First-principles data

Within r2SCAN, Au<sub>4</sub>GaGe (P2/m, No. 10) is found to have a bulk modulus of 99 GPa.
Within r2SCAN, Sc<sub>3</sub>VNi<sub>12</sub> (P4/mmm, No. 123) is found to have a volume of 12.0 Å³/atom.
tetragonal AlIrSrSi2 (I-4m2, No. 119) was studied in r2SCAN, where its quadrupole coupling size (Al) equals 1.62 MHz, its highest NQR line (Al) equals 0.487 MHz and its field gradient Vzz (Si) equals 2.03 ×10²¹ V/m².
A vacant Pb site (VPb) in PZO (Pbam, No. 55) (Wyck. 4h, x/a = 0.19, y/b = 0.12, z/c = 0.5, allowed chemical potentials that minimize the defect's E<sub>f</sub>) was studied in r2SCAN with HSE06 band edges (remark: further charges may be stable; The perfect crystal gains by a distortion that a defect or a carrier set off in another calculation, so it is probably unstable at 0 K, and these numbers are for the undistorted form), where its formation energy with Fermi level in mid gap equals 0.04 eV.
Within r2SCAN shifted to the HSE06 gap, MnSiPO (Pmc2<sub>1</sub>, No. 26) is found to have a theoretical onset above band gap of 0.68 eV, an onset of direct absorption at 10 per μm of 1.28 eV, a direct absorption at 589 nm of 16 per μm and an efficiency of an ideal solar cell 0.5 μm thick by direct absorption of 7.7 %.
Within r2SCAN, NbPdGa (P6<sub>3</sub>/mmc, No. 194) is found to have a nearest neighbours (Pd–Ga) of 2.56 Å and a nearest neighbours (Nb–Nb) of 2.75 Å.
Cs<sub>2</sub>TeI<sub>4</sub>Cl<sub>2</sub> (I4/mmm, No. 139) was studied in r2SCAN+rVV10, where its mean Bader basin volume (Cs) equals 39.7 Å³, its mean Bader basin volume (Te) equals 20.8 Å³, its mean Bader basin volume (I) equals 48.2 Å³ and its mean Bader basin volume (Cl) equals 35.1 Å³.
CuFeTeO6 (P42nm) was studied in HSE06, where its theoretical least direct gap equals 1.70 eV and its theoretical band gap with spin-orbit coupling equals 1.63 eV.
RuIr3 (I4/mmm) was studied in r2SCAN, where its nearest neighbours (Ir–Ir) equals 2.71 Å and its nearest neighbours (Ru–Ir) equals 2.71 Å.
Within r2SCAN, LiCu<sub>6</sub>Al<sub>6</sub> (Immm, No. 71) is found to have a nearest neighbours (Cu–Cu) of 2.47 Å, a nearest neighbours (Cu–Al) of 2.50 Å and a nearest neighbours (Li–Al) of 2.89 Å.
B2 Mg<sub>0.5</sub>Hg<sub>0.5</sub> was studied in r2SCAN, where its volume equals 20.4 Å³/atom. As measured, MgHg (Pm-3m) has a volume of 20.35 Å³/atom (diffraction).
Td-WTe<sub>2</sub>/single-layer SnS<sub>2</sub> was studied in r2SCAN+rVV10, where its unrelaxed work of separation equals 0.233 J/m², its spacing equals 3.434 Å, its work function of the contact equals 4.678 eV and its change of vacuum level on adding the sheet equals 0.523 eV.
Within r2SCAN, TiNb<sub>2</sub>Ge<sub>6</sub> (C222, No. 21) is found to have a nearest neighbours (Ge–Ge) of 2.65 Å, a nearest neighbours (Ti–Ge) of 2.66 Å and a nearest neighbours (Nb–Ge) of 2.69 Å.
amorphous Sn71Ge15Ga14 oxide was studied in r2SCAN+rVV10 (remark: a learned potential made the glass), where its density equals 6.05 g/cm³.
YMg<sub>12</sub> (I4/mmm, No. 139) was studied in r2SCAN, where its shear modulus equals 32 GPa and its Young's modulus equals 75 GPa.
Within r2SCAN, La<sub>9</sub>In<sub>2</sub>Ga (P4/mmm, No. 123) is found to have a density of 6.73 g/cm³.
La6Al2Sn (Immm) was studied in r2SCAN, where its theoretical band gap equals 0.00 eV.
Within r2SCAN+D3(BJ), NbW3S4Se4 (P-6m2) is found to have a lattice constant a of 3.267 Å, a lattice constant c of 25.29 Å, a density of 7.732 g/cm³, a mean distance to the nearest neighbour of 2.474 Å, a shortest distance from Nb to its first shell of neighbours of 2.558 Å and a longest distance from Nb to its first shell of neighbours of 2.558 Å.
magnesium manganite (Cm, No. 8) was studied in r2SCAN+U, where its bulk modulus equals 163 GPa. In the lab, MgMn2O4 (tetragonal spinel, I41/amd) shows a bulk modulus of 156 GPa (high-pressure synchrotron powder XRD).
Within r2SCAN, MgZnAl (P-62m, No. 189) is found to have an absorption of a small sphere in water (400 to 700 nm) of 7.6 μm²/μm³ and an absorption of a small sphere in water (700 to 1350 nm) of 2.4 μm²/μm³.
CaTi<sub>4</sub>N<sub>6</sub> (Cmcm, No. 63) was studied in r2SCAN, where its formation energy equals -1.68 eV/atom.
CaCdI<sub>4</sub> (C2/m, No. 12) was studied in r2SCAN+rVV10, where its mean Bader charge (Ca) equals 1.51 e, its mean Bader charge (Cd) equals 0.91 e and its mean Bader charge (I) equals -0.61 e.
ZnGa<sub>2</sub>Te<sub>3</sub>S (P1, No. 1) was studied in r2SCAN and r2SCAN+rVV10, where its refractive indices for light polarised (at θ = 54° from z and φ = −52° from x) equals 2.803, its refractive indices for light polarised (at θ = 80° from z and φ = 46° from x) equals 2.897 and its refractive indices for light polarised (at θ = 38° from z and φ = 149° from x) equals 2.947.
ordered CaTe<sub>0.5</sub>Se<sub>0.5</sub> (R-3m, No. 166) (for T = 600 K) was studied in r2SCAN+rVV10, where its lattice thermal conductivity equals 3.2 W/(m K), its isotopically pure lattice thermal conductivity equals 3.3 W/(m K), its lattice thermal conductivity in 100 nm grains equals 2.4 W/(m K), its lattice thermal diffusivity equals 2.3 mm²/s, its isochoric heat capacity equals 1.42 MJ/(m³ K) and its heat capacity weighted anharmonic linewidth percent of frequency equals 3.0.